At the DFT (r2SCAN) level, BeB<sub>2</sub>O<sub>4</sub> (Cc) shows a calculated band gap E<sub>g</sub> of 8.44 eV.

According to MACE-MPA-0 (machine-learned potential), ordered Ta<sub>0.5</sub>Nb<sub>0.5</sub>C (P-6m2) (remark: without LO-TO splitting) has a highest Γ-point phonon frequency of 554 cm^-1.

At the phonons alone in PBEsol, at 300 K level, Zr<sub>2</sub>MoRu (Fm-3m) shows an electronic mean free path ℓ at T = 300 K of 6.3 nm.

At the hybrid DFT (HSE06) level, Tl3PS4 (R3m) shows a calculated minimum direct energy gap of 2.22 eV. Experiment gives Tl3PS4 (Pnma) a band gap of 2.0 eV (from S K emission and absorption edges, error 0.2 eV, X-ray emission and absorption).

According to rev-vdW-DF2, BiBr (C2/m) (on the lattice of BiI) has an average electron effective mass of 0.19 m₀.

At the DFT (r2SCAN) level, KSrPt2P2 (#187) shows an average volume per atom of 22.9 A^3/atom.

At the r2SCAN+rVV10 level, HgSbS<sub>3</sub> (P-1) shows a frequency of the lowest-lying optic mode at the zone centre of 20 cm^-1 and a highest phonon frequency at Γ with the non-analytical term correction of 492 cm^-1.

At the MACE-MPA-0 (machine-learned potential) level, rock-salt tantalum monocarbide shows an average volume per atom of 11.2 A^3/atom. Experiment gives it a volume of 11.04 Å³/atom (diffraction).

At the DFT-LDA level, rock-salt calcium sulphide (Fm-3m) (+1.6% biaxial strain parallel to (111)) shows an average volume per atom of 22.0 A^3/atom. When unstrained CaS (Fm-3m) is measured, the volume is 23.03 Å³/atom (diffraction).

At the DFT (r2SCAN) level, Sr2Ca9O11 (P-1) shows a self-trapping energy E<sub>ST</sub> of a hole of 0.41 eV and a self-trapped hole (STH) level above E<sub>v</sub> of 1.13 eV.

According to r2SCAN+rVV10, WOTeCl6 (#5) has a magnetic moment of 0.00 μ_B/atom.

According to DFT (PBEsol), delta-Pd<sub>2</sub>Al<sub>3</sub> has a formation energy from the elements of -0.79 eV/atom.

At the DFT (r2SCAN) level, Ba<sub>2</sub>YF<sub>7</sub> (P-1) shows an average volume per atom of 16.7 A^3/atom.

At the DFT (PBEsol) level, cubic Laves phase lanthanum dialuminide (Fd-3m) shows an electron-phonon resistivity at 300 K of 51.0 μΩ-cm.

At the DFT (PBEsol) level, HfGeN2 (R3m) shows an average volume per atom of 13.0 A^3/atom.

According to an optimally tuned hybrid (PBE-based, with a spin-orbit correction), Mg<sub>2</sub>RuH<sub>6</sub> (R-3) has an excess of the minimum direct energy gap over E<sub>g</sub> as predicted by the optimally tuned hybrid of 0.00 eV.

According to DFT (r2SCAN), KSnGeH (P3m1) has a density of 3.81 g cm⁻³, a decomposition energy ΔE<sub>d</sub> (compound minus competing phases) of 1 meV atom⁻¹ and a cohesion energy of 2.79 eV/atom.

According to DFT-LDA, a Sb dopant on a Ge site in Li<sub>2</sub>SrGeS<sub>4</sub> (I-42m) (1-in-4 doping, with +0.8% equibiaxial strain parallel to (001)) has a calculated largest energy gap near the Fermi level of 1.143 eV and a calculated gap between the highest occupied and lowest unoccupied levels of 0.000 eV. Experiment gives undoped Li2SrGeS4 (I-42m) a band gap of 3.75 eV (powder, optical absorption edge).

According to DFT (r2SCAN), Fe<sub>8</sub>Al<sub>3</sub>B<sub>6</sub> (Cmmm) has an average volume per atom of 9.5 A^3/atom.

At the hybrid DFT (HSE06) level, Li<sub>2</sub>Y<sub>4</sub>NiO<sub>8</sub> (C2/m) shows a calculated minimum direct energy gap of 5.28 eV.

According to DFT (PBEsol), GaInBP<sub>3</sub> (P3m1) has an elastic stiffness c33 of 218.3 GPa, an elastic stiffness c44 of 44.23 GPa, a ν<sub>VRH</sub> of 0.272, a theoretical Vickers hardness (H<sub>v</sub>, empirical model) of 7.093 GPa, a polycrystalline longitudinal sound velocity of 5.943 km/s and a transverse acoustic velocity v<sub>T</sub> in polycrystalline form of 3.325 km/s.

According to DFT (r2SCAN), Ru2RhPt (I4/mmm) has an elastic stiffness c13 of 217.7 GPa, an elastic stiffness c33 of 480.3 GPa, an elastic stiffness c44 of 225.6 GPa, a direction-averaged ω<sub>p</sub> of 8.932 eV, an intraband plasma frequency ω<sub>p</sub> (E ∥ ab) of 8.895 eV and a ħω_p,c of 9.006 eV.

At the DFT (r2SCAN) level, NaAuGa (P-62m) shows a magnetic moment of 0.00 μ_B/atom.

According to DFT (PBEsol), Y<sub>6</sub>NiCu<sub>5</sub>Si<sub>6</sub> (P-62m) (wavelength: 633, thickness: 10) has a minimum plasma energy over polarizations of 2.09 eV, a ratio of the two largest principal plasma energies (smaller/larger) of 1, a reflectivity at 633 nm of 55 %, a −Re(ε)/Im(ε) at a wavelength of 633 nm of 0.57, a L* of 70 and an a* of 11.